Calculated properties

Compound	Space group	Case	Method	Volume [Å³ per atom]	measured
rhombohedral Sn₄Co₃	R3̄m, No. 166	-	r2SCAN	18.4	-
tetragonal Pd₅Rh	P4/mmm, No. 123	-	HSE06	14.7	-
tetragonal GaIr₂Sr₂Ge	P4mm, No. 99	-	r2SCAN	23.3	-
hexagonal RuNiMo	P6̄m2, No. 187	-	LDA	13.0	-
orthorhombic AuCs₃Ge₄	Pmmn, No. 59	-	r2SCAN	36.7	volume = 35.69 Å³/atom (diffraction)
HfNbPt2Si2	Pmn21	-	PET-MAD-S 1.6 (machine-learned potential)	15.6	-
monoclinic Zn₂MgNaF₈	C2/m, No. 12	-	r2SCAN	11.7	-
LiNbO3-type ULiO₃	-	-	r2SCAN	12.8	-
tetragonal SnAl₂Mn	P4/mmm, No. 123	-	r2SCAN	17.9	-
SrAuAs	P-6m2	+1.2% biaxial strain in the (0001) plane	HSE03+SOC	25.5	-
monoclinic Tl₂SrAs₂	C2/m, No. 12	-	PBEsol	29.4	-
HfTe5	Cmcm	-	SCAN+rVV10	33.2	volume = 32.95 Å³/atom (diffraction)
SrLa2Te2F4	I4/mmm	+2% uniaxial strain along [001]	r2SCAN	21.4	-
hexagonal Zn₃Pt₂La	P6/mmm, No. 191	-	r2SCAN	18.1	-
VRh2Ga	Fm-3m	-	r2SCAN	13.8	-
HfSe2	P-3m1	-	HSE06+D3	23.7	-
orthorhombic AuYOS	Cmme, No. 67	-	HSE06	17.6	-
ZrNi4As2	P42/mnm	-	r2SCAN+rVV10	13.0	-
Sr8Pd3In4N5	Immm	-	r2SCAN	23.4	-
monoclinic TiSrKBr₆	Cc, No. 9	-	r2SCAN+U+rVV10	30.7	-
orthorhombic FeMnLiO₄	Imma, No. 74	-	r2SCAN	10.0	-
rhombohedral TiYN₂	R3̄m, No. 166	-	PBEsol	11.5	-
orthorhombic Ni₅PdCo₃Fe₃	Pmm2, No. 25	at 8 GPa	EAM (force field)	11.0	-
ScV2	P6/mmm	+1% biaxial strain in the (0001) plane	rSCAN	16.6	-
AlGeTe	R-3m	-	vdW-DF-cx	27.9	-
trigonal RbCs₂I₃	P3̄m1, No. 164	-	PBEsol	53.4	-
orthorhombic Al₅Cu₂Co₂Ru	Amm2, No. 38	-	PBEsol	12.3	-
C18H12Br2N2Pd	P-1	-	r2SCAN+rVV10	11.2	-
rhombohedral CrZn₂S₄	R3m, No. 160	-	r2SCAN+rVV10	18.9	-
orthorhombic PdMg₆	Cmcm, No. 63	-	r2SCAN	20.7	-
tetragonal GaPd₆W	P4/mmm, No. 123	+1% biaxial strain in the (100) plane	PBEsol	14.6	-
trigonal Cd₂NaCsSb₂	P3̄m1, No. 164	-	r2SCAN	32.8	-